Task: estimate the first-order quasi-harmonic phonons in HSE06 (with r2SCAN's k-mesh correction) result for HfGeO₄ (I4₁/amd).
Answer: vibrationally corrected HSE06 volume V at T = 300 K 11.68 A^3/atom and fraction of the positive contribution to thermal expansion canceled by modes with negative Grüneisen parameters at 300 K (HSE06) 19 %
When HfGeO4 (I41/a) is measured, the volume is 10.34 Å³/atom (diffraction).